compound; space group; system; theory; remark; result; lab value
zinc-blende GaN; -; -; PBEsol+D3; -; "shear modulus (Hill average) 100.2 GPa; Young's modulus (Hill average) 253.7 GPa; elastic constant C11 259.5 GPa; elastic constant C12 140.6 GPa; elastic constant C44 142.3 GPa"; "C11 285 GPa (4.7 K, picosecond acoustics); GaN (F-43m): Young's modulus 293 GPa (film, Berkovich nanoindentation), C12 149 GPa (film, 515 nm, 295 K, surface Brillouin scattering), C44 157.7 GPa (film, 515 nm, 295 K, surface Brillouin scattering); GaN (P63mc): shear modulus 123 GPa (isotropic average of measured elastic constants)"
pyrite-type PtSb2; -; -; r2SCAN; -; calculated band gap 0.00 eV; band gap 0.1 eV (pyrite, indirect, optical absorption)
CoLaH6; R-3m, rhombohedral; -; HSE06; -; calculated band gap 3.17 eV; -
Mo2W2S7Se; Pm, monoclinic; -; r2SCAN+rVV10; -; electron effective mass 0.61 m_e; -
Bi2Pd2Ba3S; R-3m, rhombohedral; -; r2SCAN; -; magnetic moment 0.00 μB/atom; -
HfCs2F6; P-3m1, trigonal; -; HSE06; -; calculated least direct gap 9.57 eV; -
AgSrScTe3; Cmcm; -; r2SCAN+rVV10; -; bulk modulus 45 GPa; -
Pb2FeOsO6; P-1; -; r2SCAN+U; -; calculated band gap 0.77 eV; -
Fe2CoO4; Imma, orthorhombic; transition: Curie; r2SCAN linear response, Monte Carlo; -; Curie temperature by linear response 848 K; Fe2CoO4 (Fd-3m): Curie temperature 793 K (bulk)
cubic AlSb; -; at 4.5 GPa; PBEsol; -; calculated smallest direct gap 2.037 eV; AlSb (F-43m) at ambient pressure: smallest direct gap 2.27 eV (300 K)
Ta2ZrUN4; P-3m1, trigonal; -; r2SCAN; -; "density 13.16 g/cm³; energy above competing phases 102 meV/atom; cohesive energy 7.25 eV/atom; states at Fermi level 0.36 per eV per atom"; -
ordered Hf0.2Ti0.8Se2; P-3m1, trigonal; -1.2% biaxial strain in the (0001) plane; PBE+D3(BJ); -; "density of states within about 0.4 eV of the Fermi level 0.303 states/eV per atom; energy relative to the unstrained cell 2.959 meV/atom; mean in-plane stress, positive in tension -1.657 GPa"; -
ordered Mg0.5Cd0.5S; P3m1, trigonal; +3% uniaxial strain along [0001]; RPBE; -; "energy relative to the unstrained cell 4.332 meV/atom; uniaxial stress, positive in tension 1.884 GPa"; -
rock-salt ScN; Fm-3m; -; PBEsol; without LO-TO splitting; highest zone-center phonon 305 cm-1; ScN (Fm-3m): highest zone-centre phonon 340.7 cm⁻¹ (film, spectroscopic ellipsometry)
C6H3N2Br5; P1; -; r2SCAN+D4; -; "density 2.80 g/cm³; energy above competing phases 387 meV/atom"; -
NaLi5C3O9; C2, monoclinic; -; HSE06; -; "calculated least direct gap 6.60 eV; density 2.09 g/cm³; energy above competing phases 20 meV/atom"; -